{"formula": "Ge1 Sb2 Sr2", "sg": "P21/c", "xc": "r²SCAN+rVV10 shifted to the HSE06 gap", "n∞": 3.60, "electronic dielectric constant": 13.0, "refractive index at a wavelength of 589 nm": 3.58, "long-wavelength birefringence": 0.432, "Δn(589 nm)": 0.240, "energy at which direct absorption first reaches 1 per micrometre [eV]": 1.16}
{"formula": "Mg1 Mn1 O5 P1", "sg": "Cc", "xc": "r²SCAN+U shifted to the HSE06 gap", "n∞": 1.81, "electronic dielectric constant": 3.29, "refractive index at a wavelength of 589 nm": 1.86, "long-wavelength birefringence": 0.225, "Δn(589 nm)": 0.275, "Abbe no.": 23}
{"formula": "Cu3 Fr1 Na2 P2", "sg": "R-3m", "xc": "r²SCAN shifted to the HSE06 gap", "n∞": 2.91, "electronic dielectric constant": 8.49, "refractive index at a wavelength of 589 nm": 4.15, "long-wavelength birefringence": 0.412, "Δn(589 nm)": 1.549, "energy at which direct absorption first reaches 1 per micrometre [eV]": 1.17}
{"formula": "Na2TeI6", "sg": "R-3", "xc": "r²SCAN+rVV10 shifted to the HSE06 gap", "n∞": 2.55, "electronic dielectric constant": 6.52, "refractive index at a wavelength of 589 nm": 3.04, "long-wavelength birefringence": 0.056, "Δn(589 nm)": 0.083, "energy at which direct absorption first reaches 1 per micrometre [eV]": 2.68}
{"formula": "C12 Cl10 S2", "sg": "C2/c", "xc": "r²SCAN+rVV10 shifted to the HSE06 gap", "n∞": 1.95, "electronic dielectric constant": 3.81, "refractive index at a wavelength of 589 nm": 2.02, "long-wavelength birefringence": 0.364, "Δn(589 nm)": 0.420, "Abbe no.": 17}
{"formula": "Hf1 O6 Ra2 U1", "sg": "Fm-3m", "xc": "r²SCAN+U shifted to the HSE06 gap", "n∞": 2.06, "electronic dielectric constant": 4.23, "refractive index at a wavelength of 589 nm": 2.11, "energy at which direct absorption first reaches 1 per micrometre [eV]": 2.86, "calculated absorption edge offset above Eg [eV]": 0.18, "energy at which direct absorption first reaches 10 per micrometre [eV]": 5.80}
{"formula": "Ag1 Cr2 O8 Y1", "sg": "I-4", "xc": "r²SCAN shifted to the HSE06 gap", "n∞": 2.46, "electronic dielectric constant": 6.08, "refractive index at a wavelength of 589 nm": 2.71, "long-wavelength birefringence": 0.120, "Δn(589 nm)": 0.172, "energy at which direct absorption first reaches 1 per micrometre [eV]": 2.67}
{"formula": "stannous sulfide (SnS)", "sg": "P3m1", "xc": "r²SCAN+rVV10 shifted to the HSE06 gap", "n∞": 2.90, "electronic dielectric constant": 8.42, "refractive index at a wavelength of 589 nm": 3.39, "long-wavelength birefringence": 0.053, "Δn(589 nm)": 0.064, "energy at which direct absorption first reaches 1 per micrometre [eV]": 2.01, "lab value": "SnS (Pnma): electronic permittivity 19 (single crystal, along b, 300 K, oscillator fit to polarised far-infrared reflectivity); SnS (orthorhombic): refractive index 3.6 (single crystal, infrared, extrapolated to zero wavelength, excluding lattice and free-carrier parts, infrared reflection)"}
{"formula": "Nb1 Rb2 S4 Tl1", "sg": "I-4", "xc": "r²SCAN+rVV10 shifted to the HSE06 gap", "n∞": 2.21, "electronic dielectric constant": 4.90, "refractive index at a wavelength of 589 nm": 2.43, "long-wavelength birefringence": 0.151, "Δn(589 nm)": 0.174, "energy at which direct absorption first reaches 1 per micrometre [eV]": 2.55}
{"formula": "Bi1 F6 N1 O2", "sg": "Cmmm", "xc": "r²SCAN+rVV10 shifted to the HSE06 gap", "n∞": 1.59, "electronic dielectric constant": 2.53, "refractive index at a wavelength of 589 nm": 1.61, "long-wavelength birefringence": 0.243, "Δn(589 nm)": 0.255, "Abbe no.": 40}
{"formula": "Au1 K1 O1", "sg": "I4/mmm", "xc": "r²SCAN shifted to the HSE06 gap with spin–orbit coupling", "n∞": 2.03, "electronic dielectric constant": 4.13, "refractive index at a wavelength of 589 nm": 2.13, "long-wavelength birefringence": 0.184, "Δn(589 nm)": 0.229, "Abbe no.": 13}
{"formula": "F8 Sr2 U1", "sg": "C2/m", "xc": "r²SCAN+U shifted to the HSE06 gap", "n∞": 1.58, "electronic dielectric constant": 2.49, "refractive index at a wavelength of 589 nm": 1.59, "long-wavelength birefringence": 0.015, "Δn(589 nm)": 0.015, "Abbe no.": 79}
{"formula": "Ba2 La1 O6 Pa1", "sg": "P21/c", "xc": "r²SCAN shifted to the HSE06 gap with spin–orbit coupling", "n∞": 1.93, "electronic dielectric constant": 3.72, "refractive index at a wavelength of 589 nm": 1.96, "long-wavelength birefringence": 0.018, "Δn(589 nm)": 0.019, "Abbe no.": 44}
{"formula": "Cs2Li4BiAs", "sg": "Pmm2", "xc": "r²SCAN shifted to the HSE06 gap with spin–orbit coupling", "n∞": 2.57, "electronic dielectric constant": 6.58, "refractive index at a wavelength of 589 nm": 3.03, "long-wavelength birefringence": 0.058, "Δn(589 nm)": 0.054, "energy at which direct absorption first reaches 1 per micrometre [eV]": 1.37}
{"formula": "beta-sodium monouranate", "sg": "Pbca", "xc": "r²SCAN shifted to the HSE06 gap with spin–orbit coupling", "n∞": 1.88, "electronic dielectric constant": 3.52, "refractive index at a wavelength of 589 nm": 1.92, "long-wavelength birefringence": 0.010, "Δn(589 nm)": 0.030, "Abbe no.": 25}
{"formula": "Co1 F6 Ni1 Zn1", "sg": "P-31c", "xc": "r²SCAN+U shifted to the HSE06 gap", "n∞": 1.56, "electronic dielectric constant": 2.43, "refractive index at a wavelength of 589 nm": 1.57, "long-wavelength birefringence": 0.030, "Δn(589 nm)": 0.031, "Abbe no.": 64}
{"formula": "RbCu2Br3", "sg": "Cmcm", "xc": "r²SCAN+rVV10 shifted to the HSE06 gap", "n∞": 1.88, "electronic dielectric constant": 3.55, "refractive index at a wavelength of 589 nm": 1.93, "long-wavelength birefringence": 0.008, "Δn(589 nm)": 0.010, "Abbe no.": 26}
{"formula": "Ho1 Li3 Se6 Tb2", "sg": "C2/m", "xc": "r²SCAN shifted to the HSE06 gap", "n∞": 2.47, "electronic dielectric constant": 6.11, "refractive index at a wavelength of 589 nm": 2.65, "long-wavelength birefringence": 0.110, "Δn(589 nm)": 0.151, "energy at which direct absorption first reaches 1 per micrometre [eV]": 3.47}
{"formula": "Tl2Ba2S3", "sg": "C2/m", "xc": "r²SCAN+rVV10 shifted to the HSE06 gap", "n∞": 2.64, "electronic dielectric constant": 6.95, "refractive index at a wavelength of 589 nm": 3.04, "long-wavelength birefringence": 0.148, "Δn(589 nm)": 0.358, "energy at which direct absorption first reaches 1 per micrometre [eV]": 2.17}
{"formula": "Bi4 S3 Se3", "sg": "Pmc21", "xc": "r²SCAN+rVV10 shifted to the HSE06 gap", "n∞": 3.68, "electronic dielectric constant": 13.5, "refractive index at a wavelength of 589 nm": 4.88, "long-wavelength birefringence": 0.346, "Δn(589 nm)": 0.587, "energy at which direct absorption first reaches 1 per micrometre [eV]": 1.91}
{"formula": "SrSn2Te3", "sg": "Pmc21", "xc": "r²SCAN+rVV10 shifted to the HSE06 gap", "n∞": 3.80, "electronic dielectric constant": 14.4, "refractive index at a wavelength of 589 nm": 4.66, "long-wavelength birefringence": 0.216, "Δn(589 nm)": 0.670, "energy at which direct absorption first reaches 1 per micrometre [eV]": 1.25}
{"formula": "Cu2 Li2 O9 S2", "sg": "P42", "xc": "r²SCAN shifted to the HSE06 gap", "n∞": 1.69, "electronic dielectric constant": 2.86, "refractive index at a wavelength of 589 nm": 1.73, "long-wavelength birefringence": 0.124, "Δn(589 nm)": 0.158, "Abbe no.": 24}
{"formula": "PuO2(O2)·4H2O", "sg": "C2/c", "xc": "r²SCAN+rVV10 shifted to the HSE06 gap", "n∞": 1.74, "electronic dielectric constant": 3.03, "refractive index at a wavelength of 589 nm": 1.80, "long-wavelength birefringence": 0.205, "Δn(589 nm)": 0.305, "Abbe no.": 9.8}
{"formula": "KPI4", "sg": "C2", "xc": "r²SCAN+rVV10 shifted to the HSE06 gap", "n∞": 2.33, "electronic dielectric constant": 5.41, "refractive index at a wavelength of 589 nm": 2.64, "long-wavelength birefringence": 0.519, "Δn(589 nm)": 0.908, "energy at which direct absorption first reaches 1 per micrometre [eV]": 2.61}
{"formula": "neodymium dihydroxychloride (Nd(OH)2Cl)", "sg": "P21/m", "xc": "r²SCAN shifted to the HSE06 gap", "n∞": 1.81, "electronic dielectric constant": 3.28, "refractive index at a wavelength of 589 nm": 1.83, "long-wavelength birefringence": 0.024, "Δn(589 nm)": 0.024, "Abbe no.": 51}
{"formula": "CsKZnCl4", "sg": "P21/m", "xc": "r²SCAN+rVV10 shifted to the HSE06 gap", "n∞": 1.65, "electronic dielectric constant": 2.73, "refractive index at a wavelength of 589 nm": 1.67, "long-wavelength birefringence": 0.013, "Δn(589 nm)": 0.014, "Abbe no.": 48}
{"formula": "ThPtSn", "sg": "F-43m", "xc": "r²SCAN shifted to the HSE06 gap", "n∞": 4.39, "electronic dielectric constant": 19.3, "refractive index at a wavelength of 589 nm": 4.91, "energy at which direct absorption first reaches 1 per micrometre [eV]": 1.33, "calculated absorption edge offset above Eg [eV]": 0.27, "energy at which direct absorption first reaches 10 per micrometre [eV]": 1.56}
{"formula": "Bi2 Pt4 Sb2 Ti3", "sg": "I-42m", "xc": "r²SCAN shifted to the HSE06 gap", "n∞": 4.21, "electronic dielectric constant": 17.7, "refractive index at a wavelength of 589 nm": 6.18, "long-wavelength birefringence": 0.023, "Δn(589 nm)": 0.652, "energy at which direct absorption first reaches 1 per micrometre [eV]": 1.65}
{"formula": "lithium aluminum nitride (Li3AlN2)", "sg": "Ia-3", "xc": "r²SCAN shifted to the HSE06 gap", "n∞": 2.00, "electronic dielectric constant": 4.02, "refractive index at a wavelength of 589 nm": 2.05, "Abbe no.": 29, "energy at which direct absorption first reaches 1 per micrometre [eV]": 4.51, "calculated absorption edge offset above Eg [eV]": 0.36}
{"formula": "Ce1 Cs2 Pu1 Se4", "sg": "P2/m", "xc": "r²SCAN+rVV10 shifted to the HSE06 gap", "n∞": 2.12, "electronic dielectric constant": 4.50, "refractive index at a wavelength of 589 nm": 2.21, "long-wavelength birefringence": 0.114, "Δn(589 nm)": 0.156, "energy at which direct absorption first reaches 1 per micrometre [eV]": 2.47}
{"formula": "Ca1 Cl6 K2 Mn1", "sg": "R-3", "xc": "r²SCAN+U+rVV10 shifted to the HSE06 gap", "n∞": 1.67, "electronic dielectric constant": 2.79, "refractive index at a wavelength of 589 nm": 1.69, "long-wavelength birefringence": 0.011, "Δn(589 nm)": 0.012, "Abbe no.": 45}
{"formula": "AcZnTaO5", "sg": "C2/c", "xc": "r²SCAN shifted to the HSE06 gap", "n∞": 2.00, "electronic dielectric constant": 4.01, "refractive index at a wavelength of 589 nm": 2.04, "long-wavelength birefringence": 0.062, "Δn(589 nm)": 0.065, "Abbe no.": 36}